Computed values

We ran r²SCAN+U on FOV (P2/m, #10) and found that its maximum atomic magnetic moment μ_max is 1.51 Bohr magnetons, its magnetisation μ0M is 0.00 T and its min(E_non-FM) − EFM is -63 meV per magnetic atom.
When La16VCu15Sb32 (I-42m) is calculated with r²SCAN+rVV10, the maximum atomic magnetic moment μ_max is 2.26 Bohr magnetons, the magnetisation μ0M is 0.00 T, the magnitude of the spin polarisation of the Fermi-level density of states is 0.00 % and the min(E_non-FM) − EFM is -20 meV per magnetic atom.
We ran r2SCAN meta-GGA on Co₂Cr₃NSi (Fd3̄m, #227) (remark: the magnetic order is undecided) and found that its maximum atomic magnetic moment μ_max is 1.94 Bohr magnetons, its magnetisation μ0M is 0.00 T, its magnitude of the spin polarisation of the Fermi-level density of states is 0.00 % and its min(E_non-FM) − EFM is -56 meV per magnetic atom.
When HO₅PV (P1̄, #2) is calculated with r²SCAN+U, the maximum atomic magnetic moment μ_max is 0.84 Bohr magnetons, the magnetisation μ0M is 0.14 T and the min(E_non-FM) − EFM is 1 meV per magnetic atom.
We ran r²SCAN+rVV10 on N₂ScZr (P6₃/mmc, #194) and found that its maximum atomic magnetic moment μ_max is 0.20 Bohr magnetons, its magnetisation μ0M is 0.00 T, its magnitude of the spin polarisation of the Fermi-level density of states is 0.00 % and its min(E_non-FM) − EFM is -13 meV per magnetic atom.
We ran r2SCAN meta-GGA on Co₂Ge₂Np (I4/mmm, #139) and found that its maximum atomic magnetic moment μ_max is 3.63 Bohr magnetons, its magnetisation μ0M is 0.00 T, its magnitude of the spin polarisation of the Fermi-level density of states is 0.00 % and its min(E_non-FM) − EFM is -87 meV per magnetic atom.
We ran r2SCAN meta-GGA on Ga₂Ge₂Ta (I4/mmm, #139) and found that its maximum atomic magnetic moment μ_max is 0.30 Bohr magnetons, its magnetisation μ0M is 0.00 T, its magnitude of the spin polarisation of the Fermi-level density of states is 0.00 % and its min(E_non-FM) − EFM is -12 meV per magnetic atom.
When O₁₂V₃W₂ (Pbcn, #60) is calculated with r²SCAN+U, the maximum atomic magnetic moment μ_max is 0.61 Bohr magnetons, the magnetisation μ0M is 0.13 T, the magnitude of the spin polarisation of the Fermi-level density of states is 100 % and the min(E_non-FM) − EFM is 9 meV per magnetic atom.
When FeO₆Se₂Sn (P1̄, #2) is calculated with r²SCAN+U+rVV10, the maximum atomic magnetic moment μ_max is 3.93 Bohr magnetons, the magnetisation μ0M is 0.00 T and the min(E_non-FM) − EFM is -160 meV per magnetic atom.
When MnNbO₆Ta (P2₁2₁2, #18) is calculated with HSE06 hybrid DFT, the maximum atomic magnetic moment μ_max is 4.24 Bohr magnetons, the magnetisation μ0M is 0.00 T and the min(E_non-FM) − EFM is -5 meV per magnetic atom.
When Bi₃InMnSc (P3̄m1, #164) is calculated with r²SCAN+rVV10, the maximum atomic magnetic moment μ_max is 4.18 Bohr magnetons, the magnetisation μ0M is 0.00 T, the magnitude of the spin polarisation of the Fermi-level density of states is 0.00 % and the min(E_non-FM) − EFM is -210 meV per magnetic atom.
When Fe8O9 (P-1) is calculated with r²SCAN+U, the maximum atomic magnetic moment μ_max is 3.95 Bohr magnetons, the magnetisation μ0M is 0.00 T and the min(E_non-FM) − EFM is -49 meV per magnetic atom.
When Fe5Sn7 (I4mm) is calculated with r2SCAN meta-GGA, the maximum atomic magnetic moment μ_max is 2.64 Bohr magnetons, the magnetisation μ0M is 0.00 T, the magnitude of the spin polarisation of the Fermi-level density of states is 0.00 % and the min(E_non-FM) − EFM is -10 meV per magnetic atom.
When Ba₅Cr₅O₁₄ (P3̄m1, #164) is calculated with r²SCAN+U, the maximum atomic magnetic moment μ_max is 2.33 Bohr magnetons, the magnetisation μ0M is 0.00 T and the min(E_non-FM) − EFM is -77 meV per magnetic atom. As measured, Ba5Cr5O14 (P-3m1) has an ordered moment of 1.4 μB (5-layer polytype, for Cr, 5 K, neutron powder diffraction).
When FeGa₂Sn (C222₁, #20) is calculated with r2SCAN meta-GGA (remark: the magnetic order is undecided), the maximum atomic magnetic moment μ_max is 2.13 Bohr magnetons, the magnetisation μ0M is 0.30 T, the magnitude of the spin polarisation of the Fermi-level density of states is 21 % and the min(E_non-FM) − EFM is 3 meV per magnetic atom.
When CdCoO₃ (Pnma, #62) is calculated with r2SCAN meta-GGA, the maximum atomic magnetic moment μ_max is 1.99 Bohr magnetons, the magnetisation μ0M is 0.00 T and the min(E_non-FM) − EFM is -55 meV per magnetic atom.
We ran r²SCAN+rVV10 on Ni₄Pd (I4/mmm, #139) and found that its maximum atomic magnetic moment μ_max is 0.83 Bohr magnetons, its magnetisation μ0M is 0.67 T, its magnitude of the spin polarisation of the Fermi-level density of states is 76 % and its min(E_non-FM) − EFM is 13 meV per magnetic atom.
When NiO₃Y (Pnma, #62) is calculated with r2SCAN meta-GGA, the maximum atomic magnetic moment μ_max is 0.94 Bohr magnetons, the magnetisation μ0M is 0.22 T, the magnitude of the spin polarisation of the Fermi-level density of states is 100 % and the min(E_non-FM) − EFM is 43 meV per magnetic atom. When NiO3Y (monoclinic distorted perovskite, insulating state, P21/c) is measured, the ordered moment is 0.7 μB (powder, for Ni).
We ran r2SCAN meta-GGA on Al₃Fe₁₀Pt₁₇ (C2, #5) and found that its maximum atomic magnetic moment μ_max is 3.31 Bohr magnetons, its magnetisation μ0M is 0.97 T, its magnitude of the spin polarisation of the Fermi-level density of states is 31 % and its min(E_non-FM) − EFM is 25.4 meV per magnetic atom.
When Nb₂O₆Se (P1̄, #2) is calculated with r²SCAN+rVV10, the maximum atomic magnetic moment μ_max is 0.34 Bohr magnetons, the magnetisation μ0M is 0.00 T and the min(E_non-FM) − EFM is -32 meV per magnetic atom.
We ran r2SCAN meta-GGA on Ba3MgO (Pm-3m) and found that its maximum atomic magnetic moment μ_max is 0.29 Bohr magnetons, its magnetisation μ0M is 0.00 T, its magnitude of the spin polarisation of the Fermi-level density of states is 0.00 % and its min(E_non-FM) − EFM is -19 meV per magnetic atom.
When CuCdO2 (P4/mmm) is calculated with r²SCAN+U, the maximum atomic magnetic moment μ_max is 0.58 Bohr magnetons, the magnetisation μ0M is 0.00 T and the min(E_non-FM) − EFM is -176 meV per magnetic atom.
We ran r2SCAN meta-GGA on Si₃V₄Zn (I4/mcm, #140) and found that its maximum atomic magnetic moment μ_max is 0.95 Bohr magnetons, its magnetisation μ0M is 0.00 T, its magnitude of the spin polarisation of the Fermi-level density of states is 0.00 % and its min(E_non-FM) − EFM is -16 meV per magnetic atom.
We ran r²SCAN+rVV10 on As₃Co₂Nb (P6̄m2, #187) (remark: the magnetic order is undecided) and found that its maximum atomic magnetic moment μ_max is 0.31 Bohr magnetons, its magnetisation μ0M is 0.00 T, its magnitude of the spin polarisation of the Fermi-level density of states is 0.00 % and its min(E_non-FM) − EFM is -1 meV per magnetic atom.